Simulation summary

At the hybrid DFT (HSE06) level, tetragonal CrAcO4 in I41/amd shows a maximum absolute local magnetic moment on Cr (atomic-sphere integration) of 0.77 μB.
At the hybrid DFT (HSE06) level, tetragonal CdRb5F8 in I-4 shows a maximum absolute local magnetic moment on F (atomic-sphere integration) of 0.25 μB.
At the hybrid DFT (HSE06) level, monoclinic Fe4TmBaO7 in P21 (remark: 4f moments left out) shows a maximum absolute local magnetic moment on Fe (atomic-sphere integration) of 3.75 μB and a maximum absolute local magnetic moment on O (atomic-sphere integration) of 0.20 μB.
At the hybrid DFT (HSE06) level, triclinic AgKHF6 in P1 shows a maximum absolute local magnetic moment on Ag (atomic-sphere integration) of 0.42 μB and a maximum absolute local magnetic moment on F (atomic-sphere integration) of 0.19 μB.
According to hybrid DFT (HSE06), Ba2InZrO6 in P4/mmm has a maximum absolute local magnetic moment on O (atomic-sphere integration) of 0.27 μB.
At the hybrid DFT (HSE06) level, triclinic VSc2MgO6 in P1 shows a maximum absolute local magnetic moment on V (atomic-sphere integration) of 0.76 μB.
At the hybrid DFT (HSE06) level, orthorhombic CuAgPO4 in Pbca shows a maximum absolute local magnetic moment on Cu (atomic-sphere integration) of 0.77 μB.
At the hybrid DFT (HSE06) level, rhombohedral CoKAsO4 in R-3 shows a maximum absolute local magnetic moment on Co (atomic-sphere integration) of 2.63 μB.
According to hybrid DFT (HSE06), orthorhombic Fe4Ce2Rb2O9 in Cmmm has a maximum absolute local magnetic moment on Fe (atomic-sphere integration) of 3.79 μB and a maximum absolute local magnetic moment on Ce (atomic-sphere integration) of 0.92 μB.
According to hybrid DFT (HSE06), HoFeTeO6 in P-31c (remark: 4f moments left out) has a maximum absolute local magnetic moment on Fe (atomic-sphere integration) of 4.06 μB.
According to hybrid DFT (HSE06), InCrBr2F in P4/mmm has a maximum absolute local magnetic moment on Cr (atomic-sphere integration) of 3.07 μB.
According to hybrid DFT (HSE06), orthorhombic VZnFrF6 in Imma has a maximum absolute local magnetic moment on V (atomic-sphere integration) of 1.53 μB.
According to hybrid DFT (HSE06), tetragonal MoCrBa2O6 in I4/mmm has a maximum absolute local magnetic moment on Cr (atomic-sphere integration) of 2.42 μB and a maximum absolute local magnetic moment on Mo (atomic-sphere integration) of 0.50 μB.
At the hybrid DFT (HSE06) level, rhombohedral ordered Ga0.5Al0.5VO3 in R3 shows a maximum absolute local magnetic moment on V (atomic-sphere integration) of 1.56 μB.
According to hybrid DFT (HSE06), tetragonal FeZnI4 in I-4 has a maximum absolute local magnetic moment on Fe (atomic-sphere integration) of 3.59 μB.
According to hybrid DFT (HSE06), monoclinic Mn3MgCuO8 in C2/m has a maximum absolute local magnetic moment on Mn (atomic-sphere integration) of 2.69 μB and a maximum absolute local magnetic moment on Cu (atomic-sphere integration) of 0.76 μB.
According to hybrid DFT (HSE06), Zn(O2)Cl2 in P-1 has a maximum absolute local magnetic moment on O (atomic-sphere integration) of 0.56 μB.
According to hybrid DFT (HSE06), FrMo3O8 in P-3m1 has a maximum absolute local magnetic moment on Mo (atomic-sphere integration) of 1.60 μB.
According to hybrid DFT (HSE06), epsilon-FeO2H in Pmn21 has a maximum absolute local magnetic moment on Fe (atomic-sphere integration) of 3.96 μB. Measurements on FeO2H (Pnma) find an ordered moment of 4.45 μB (powder, for Fe, neutron diffraction).
According to hybrid DFT (HSE06), monoclinic PdFeCl5 in C2/c has a maximum absolute local magnetic moment on Fe (atomic-sphere integration) of 3.88 μB and a maximum absolute local magnetic moment on Cl (atomic-sphere integration) of 0.18 μB.
According to hybrid DFT (HSE06), tetragonal W2Cs3NCl10 in I4/mmm has a maximum absolute local magnetic moment on W (atomic-sphere integration) of 0.45 μB and a maximum absolute local magnetic moment on N (atomic-sphere integration) of 0.30 μB.
At the hybrid DFT (HSE06) level, monoclinic Pd2Co2TiHf2As4 in Pm shows a maximum absolute local magnetic moment on Co (atomic-sphere integration) of 1.37 μB, a maximum absolute local magnetic moment on Ti (atomic-sphere integration) of 0.41 μB and a maximum absolute local magnetic moment on Hf (atomic-sphere integration) of 0.12 μB.
At the hybrid DFT (HSE06) level, monoclinic SnCo2Y2GeC in Cm shows a maximum absolute local magnetic moment on Co (atomic-sphere integration) of 1.50 μB.
According to hybrid DFT (HSE06), monoclinic Cr2CaBa2F14 in P2/c has a maximum absolute local magnetic moment on Cr (atomic-sphere integration) of 1.58 μB.
According to hybrid DFT (HSE06), PbMnInBr5 in C2/c has a maximum absolute local magnetic moment on Mn (atomic-sphere integration) of 4.43 μB.
According to hybrid DFT (HSE06), orthorhombic CuCa2F6 in Cmce has a maximum absolute local magnetic moment on Cu (atomic-sphere integration) of 0.81 μB.
At the hybrid DFT (HSE06) level, Tl3Co2Br8 in P-1 shows a maximum absolute local magnetic moment on Co (atomic-sphere integration) of 2.54 μB.
At the hybrid DFT (HSE06) level, La2Co2Si2C in C2/m shows a maximum absolute local magnetic moment on Co (atomic-sphere integration) of 1.36 μB.
At the hybrid DFT (HSE06) level, orthorhombic CrMnMg14O16 in Pmmm shows a maximum absolute local magnetic moment on Mn (atomic-sphere integration) of 4.15 μB and a maximum absolute local magnetic moment on Cr (atomic-sphere integration) of 3.13 μB.
According to hybrid DFT (HSE06), orthorhombic Bi2ScBa2 in Ibam has a maximum absolute local magnetic moment on Sc (atomic-sphere integration) of 0.53 μB.
At the hybrid DFT (HSE06) level, triclinic PdKH2Cl8 in P-1 shows a maximum absolute local magnetic moment on Cl (atomic-sphere integration) of 0.36 μB.
According to hybrid DFT (HSE06), rhombohedral FeBiO3 in R-3c has a maximum absolute local magnetic moment on Fe (atomic-sphere integration) of 3.99 μB. Measurements on FeBiO3 (perovskite, R3c) find an ordered moment of 3.7 μB (for Fe, neutron diffraction).